Computed values

Q: What does r2SCAN give for BaY2O4 (Cmcm) (at 300 K)?
A: The third-order force as a percentage of the second-order force for classical thermal displacements is 15, the percent of heat-carrying phonon scattering due to four-phonon processes is 6 and the off-diagonal contribution to lattice thermal conductivity in percent is 5.

Task: estimate the EV93 result for alpha-MnMoO4-type chromium(III) vanadate.
Answer: calculated VBM–CBM gap 1.13 eV
Experimentally, CrVO4 (orthorhombic CrVO4-type (phase III), Cmcm) has a band gap of 2.62 eV (powder, 300 K, optical absorption).

Task: estimate the r2SCAN result for ScZr₆Zn (Amm2).
Answer: intraband plasma frequency 2.01 eV, √⟨v_F²⟩ 1.59 ×10⁵ m/s, interconnect figure of merit ρλ 21.0 ×10⁻¹⁶ Ω m², plasma frequency along the direction where it is lowest 1.84 eV, Drude plasma energy (maximum over directions) 2.14 eV and ρλ product along the best axis 18.2 ×10⁻¹⁶ Ω m²

Q: What does r2SCAN+rVV10 give for In₂AlAs₃ (I-4m2) (at 300 K)?
A: The lattice thermal conductivity (κ_l) along [100] is 20 W/mK, the κ_L,b is 20 W/mK and the LTC along the c-axis is 13 W/mK.

Q: What does r2SCAN+rVV10 give for 1T-chromium diselenide?
A: The Cr magnetic moment is 2.65 μ_B and the Se magnetic moment is -0.22 μ_B.

Q: What does r2SCAN give for Cs₃Au₃P₂ (R-3m) (+0.75% uniaxial strain along [11-20])?
A: The minimum optical phonon frequency ω_min at the Γ point (imaginary modes negative) is 32.89 cm^-1.

Task: estimate the r2SCAN+U+rVV10 result for Mo₃SeBr₇ (P3m1).
Answer: width of the fully spin-polarized energy window below the VBM 0.66 eV and opposite-spin CBM relative to the overall CBM 0.31 eV

Q: What does r2SCAN give for tungsten hemiboride (P3₂21)?
A: The net magnetization is 0.00 μB per atom.

Task: estimate the r2SCAN+rVV10 result for RbHC₄O₄Cl₆ (C2/c).
Answer: hole mass 13° off the ab-plane normal 2.0 m_0, hole effective mass along [010] 6.0 m_0 and hole effective mass at 13° from the a axis 15 m_0

Q: What does r2SCAN give for CdIr₂O₆ (P-31m)?
A: The calculated minimum direct energy gap is 0.45 eV and the calculated electronic band gap E_g with SOC included is 0.21 eV.

Q: What does HSE06 give for Nb₅Ni (P4/mmm)?
A: The minimum optical phonon frequency ω_min at the Γ point (imaginary modes negative) is 53.79 cm^-1.

Task: estimate the r2SCAN+rVV10 result for Rb2KAg3P2 (R-3m).
Answer: E_hull 29 meV/atom, atomization energy per atom 2.76 eV/atom and mass density 4.50 g/cm3

Q: What does r2SCAN+U+rVV10 shifted to the HSE06 gap give for RbNiInBr6 (P312)?
A: The n(E ⊥ c) at 589 nm is 1.91 and the refractive index along the c axis at 589 nm is 1.86.

Q: What does r2SCAN+rVV10 give for FeTa₂S₆ (Cm) (at 600 K)?
A: The ω at 50% κ_ph accumulation is 50 cm^-1 and the ω at 90% κ_ph accumulation is 109 cm^-1.

Task: estimate the HISS result for trilead tetraoxide (Pbam) (at 3 GPa).
Answer: calculated lowest direct bandgap 2.654 eV and hole effective mass m_h* harmonically averaged over directions 0.420 m_0

Task: estimate the r2SCAN result for SrCaCuO₃ (Imm2).
Answer: K_0 115 GPa

Task: estimate the r2SCAN result for NaWN₂ (P6₃/mmc) (remark: the magnetic order is undecided).
Answer: maximum magnetic moment on an individual atom 0.20 μ_B, saturation magnetisation μ_0M_s 0.00 T, modulus of the electron spin polarization P(E_F) 0.00 % and energetic preference for ferromagnetism over the lowest-lying alternative ordering 0.0 meV per magnetic atom

Task: estimate the r2SCAN+rVV10 with HSE06 band edges result for substitutional neodymium on the tin site in α-stannous sulfide (remark: further charges may be stable; 4f levels left out).
Answer: E(+1/0) - E_VBM 1.17 eV and donor ionization energy (+1/0) 0.00 eV

Q: What does r2SCAN+rVV10 give for Mo2TcSe4 (P-1)?
A: The mass density is 6.72 g/cm3, the ΔE vs. competing phases is -4 meV/atom, the atomization energy per atom is 4.86 eV/atom and the DOS at the Fermi level is 0.21 per eV per atom.

Task: estimate the r2SCAN result for La5PdIn2 (Pbam).
Answer: spectral extent of optical hyperbolicity 0.00 eV and average imaginary part of the interband relative permittivity (800–2500 nm) 43

Q: What does r2SCAN give for ordered FeGe₀.₅Si₀.₅ (P4/mmm)?
A: The 3d-projected electron count per Fe site in the occupied bands is 7.2, the mean energy of the filled iron 3d states measured from the Fermi level is -2.34 eV, the 4s-projected electron count per Ge site in the occupied bands is 1.3, the mean energy of the filled germanium 4s states measured from the Fermi level is -10.63 eV, the 4p-projected electron count per Ge site in the occupied bands is 2.8 and the mean energy of the filled germanium 4p states measured from the Fermi level is -5.91 eV.

Task: estimate the r2SCAN result for La₂Pd₆B (P-3m1).
Answer: average Bader charge of La 1.54 e, average Bader charge of Pd -0.54 e and average Bader charge of B 0.16 e

Q: What does r2SCAN give for ScHf₂Co₃ (P-3m1)?
A: The absolute value of the spin moment μ_S at the Sc site (SOC included) is 0.25 μ_B, the absolute value of the spin moment μ_S at the Hf site (SOC included) is 0.23 μ_B, the absolute value of the spin moment μ_S at the Co site (SOC included) is 1.29 μ_B and the net spin moment with SOC is 2.07 μB per formula unit.

Task: estimate the r2SCAN+rVV10 result for C₁₇H₁₅ClO₂S (P-1).
Answer: electron effective mass at 5° from the a axis 1.4 m_0, electron effective mass at 7° from [01−1] 4.3 m_0 and electron effective mass at 12° from [1−1−1] 20 m_0

Q: What does r2SCAN give for SrPt₆P₂ (Pa-3)?
A: The ε_1 at 633 nm is -1.4 and the absorptive part ε_2 of the complex permittivity for 633 nm light is 19.

Q: What does r2SCAN give for Pt₆AgSn (P4/mmm)?
A: The intraband plasma frequency is 5.13 eV, the √⟨v_F²⟩ is 3.90 ×10⁵ m/s, the interconnect figure of merit ρλ is 8.05 ×10⁻¹⁶ Ω m², the plasma frequency along the direction where it is lowest is 5.12 eV, the Drude plasma energy (maximum over directions) is 5.14 eV and the ρλ product along the best axis is 8.00 ×10⁻¹⁶ Ω m².

Task: estimate the HSE06 result for phosphorus hopping between interstitial positions in zinc monoxide (wurtzite, q = +3) (remark: In r2SCAN a form with the displaced host atom further from the guest, or the host further rearranged, lies up to 0.3 eV below the lowest compact form; At the lowest form or the saddle a carrier is only weakly bound, and spreads over much of the supercell; this method missed its lab check).
Answer: migration barrier in the (0 0 1) plane 1.37 eV

Task: estimate the r2SCAN result for calcium silicon nitride (I-42d).
Answer: electron Fröhlich coupling constant 2.55, polaronic binding energy of a conduction electron 182 meV, electron polaron effective mass 2.5 m_0, hole Fröhlich coupling constant 2.76, E_b (hole polaron) 193 meV and hole-polaron mass m_pol 2.8 m_0

Q: What does r2SCAN+rVV10 with HSE06 band edges give for substitutional bromine on the tellurium site in InGeTe₃ (P-31m) (in the growth that favours it most) (remark: further charges may be stable)?
A: The defect formation energy of the +1 charge state for E_F at the valence band edge is -0.17 eV and the defect formation energy of the -1 charge state for E_F at the valence band edge is 1.71 eV.

Task: estimate the LDA result for the (11-20) surface of CaHgI2 (R-3m) (19.7 Å film).
Answer: surface electron affinity (EA) 2.91 eV

Q: What does the study of doping limits (r2SCAN, against HSE06's band edges) give for CdGaON (Pca21)?
A: The E_CBM − E_pin for n-type doping is -1.25 eV, the Fermi-level limit for hole doping, measured upward from the top of the valence band is 1.79 eV and the doping limit (lesser of n-type and p-type) is -1.25 eV.

Task: estimate the r2SCAN result for DyCdGa (P-62m).
Answer: volume 21.8 Å³ per atom